With Stillinger-Weber (force field), we obtain for ordered ZnSe0.125Te0.875 (space group P3m1) ((10-10) in-plane biaxial strain of -2%) (remark: without LO-TO splitting) a top zone-centre optical mode of 308 1/cm. With r2SCAN, we obtain for Ba3RuO7 (space group P4/mbm) (remark: has imaginary modes; without LO-TO splitting) a top zone-centre optical mode of 735 1/cm. Calculations on MoPd4 (space group R-3m) (+1.5% (0001) biaxial strain, out-of-plane dimension fixed) with MEAM (force field) (remark: without LO-TO splitting) yield a top zone-centre optical mode of 247 1/cm. Calculations on CaCo2Si2 (space group I4/mmm) ((001) in-plane biaxial strain of +1.2%) with PET-MAD-S 1.6 (machine-learned potential) (remark: without LO-TO splitting) yield a top zone-centre optical mode of 379 1/cm. Calculations on NaAg4Br5 (space group I4/mmm) with MACE-MPA-0 (machine-learned potential) (remark: without LO-TO splitting) yield a top zone-centre optical mode of 147 1/cm. Calculations on CsSbClF3 (space group I-42m) with r2SCAN (remark: without LO-TO splitting) yield a top zone-centre optical mode of 560 1/cm. With PET-OMAD-S (machine-learned potential), we obtain for SnHf3CGe3 (space group P3m1) (in the unit cell of SnPb3CGe3) (remark: without LO-TO splitting) a top zone-centre optical mode of 604 1/cm. With SevenNet-l3i5 (machine-learned potential), we obtain for kesterite-type Cu2ZnSnS4 (+1% uniaxial strain parallel to [001]) (remark: without LO-TO splitting) a top zone-centre optical mode of 315 1/cm. When unstrained Cu2ZnSnS4 (I-4) is measured, the highest zone-centre phonon is 352 cm⁻¹ (single crystal, polarised Raman scattering). Calculations on SnGe3Si6 (space group I-4m2) (-2% uniaxial strain along [110]) with GFN1-xTB (tight binding) (remark: without LO-TO splitting) yield a top zone-centre optical mode of 466 1/cm. With PBEsol, we obtain for V2Pt (space group Fmmm) (remark: doubtful: it relaxed to a cell whose proportions differ from the given one's by over 8%; without LO-TO splitting) a top zone-centre optical mode of 298 1/cm. Calculations on PbMn2SnO8 (space group Cmmm) with r²SCAN+U (remark: without LO-TO splitting) yield a top zone-centre optical mode of 751 1/cm. With PET-OMat-S (machine-learned potential), we obtain for ZrCoAs (space group F-43m) (+1.2% biaxial strain in the (001) plane) (remark: without LO-TO splitting) a top zone-centre optical mode of 241 1/cm. With HSE06, we obtain for CdZn2HgSeTe3 (space group Cm) ((001) in-plane biaxial strain of -1%) (remark: without LO-TO splitting) a top zone-centre optical mode of 183 1/cm. Calculations on Rh2ZnIn (space group P4/mmm) with HSE12s (remark: without LO-TO splitting) yield a top zone-centre optical mode of 214 1/cm. Calculations on KScS2 (space group R-3m) with r2SCAN (remark: without LO-TO splitting) yield a top zone-centre optical mode of 336 1/cm. Calculations on KCuO (space group I4/mmm) (+3% (001) biaxial strain, out-of-plane dimension fixed) with PBEsol (remark: without LO-TO splitting) yield a top zone-centre optical mode of 582 1/cm.